Computed values

Within r²SCAN, Ca₃RhBi₃ intermetallic in C2/m is found to have an atomic volume of 31.2 Å³ per atom.
La3Au8Al3 in C2/m was studied in r²SCAN, where its atomic volume equals 21.2 Å³ per atom.
Within HSE06, MnAl₄ intermetallic in Im-3m is found to have an atomic volume of 18.4 Å³ per atom.
calcium rhodium aluminum boride (Ca₂Rh₅AlB₂) in P4/mbm was studied in r²SCAN, where its atomic volume equals 13.8 Å³ per atom.
barium tungsten boride (BaW₄B₄) in I-42m was studied in r²SCAN, where its atomic volume equals 17.4 Å³ per atom.
TaCo₃ intermetallic in R-3m was studied in r²SCAN, where its atomic volume equals 11.8 Å³ per atom. In experiments on TaCo3 (R-3m), the volume is 12.21 Å³/atom (diffraction).
Within r2SCAN+U, Ba4MnTaO8 in Cmmm is found to have an atomic volume of 15.9 Å³ per atom.
Within rev-vdW-DF2, TiSn₂Te₂Se₄ in C2/m (-2% equibiaxial strain in (001)) (remark: doubtful: it relaxed to a cell whose proportions differ from the given one's by over 8%) is found to have an atomic volume of 26.5 Å³ per atom.
Ru₂TiAl intermetallic in P4/mmm was studied in r²SCAN, where its atomic volume equals 13.8 Å³ per atom.
Within r²SCAN, LaPt₂CuGa intermetallic in I-4m2 is found to have an atomic volume of 19.2 Å³ per atom.
Within r²SCAN, NbCu₄ intermetallic in I4/m is found to have an atomic volume of 12.8 Å³ per atom.
Within r²SCAN, barium aluminum rhodium oxide (BaAlRhO₄) in P-1 is found to have an atomic volume of 13.3 Å³ per atom.
Within GGA-PBEsol, tin gallium nitride (Sn₃GaN) in Cmcm is found to have an atomic volume of 20.3 Å³ per atom.
cobalt iron vanadium oxide (CoFe₃V₂O₁₀) in P1 was studied in r2SCAN+U, where its atomic volume equals 10.3 Å³ per atom.
Within r2SCAN+rVV10, CsIn3Br8 in P-3m1 is found to have an atomic volume of 47.0 Å³ per atom.
Within HSE06, BaSr3O3 in Ima2 is found to have an atomic volume of 27.7 Å³ per atom.